First-principles data

r²SCAN gives GaAl4BAs6 in P3m1 a volume of 21.4 Å³ per atom.
r²SCAN predicts that RbKLiP in P63mc (remark: doubtful: it relaxed to a cell whose proportions differ from the given one's by over 8%) has a volume of 29.9 Å³ per atom.
PET-OMat-S (machine-learned potential) predicts that TaPt$_{2}$Ag in No. 139 has a volume of 16.2 Å³ per atom.
r²SCAN gives Zr3NiSi3 in C2/m a volume of 16.5 Å³ per atom.
r²SCAN+D3(BJ) gives Td-tungsten diselenide in No. 31 a volume of 21.2 Å³ per atom. When WSe2 (P63/mmc) is measured, the volume is 20.15 Å³/atom (diffraction).
GAM gives LuOH in No. 166 a volume of 12.5 Å³ per atom.
r²SCAN gives CeIrSi in No. 198 a volume of 21.3 Å³ per atom. Experiment gives it a volume of 20.75 Å³/atom (diffraction).
r²SCAN gives TaW$_{4}$N$_{6}$ in No. 193 a volume of 10.7 Å³ per atom.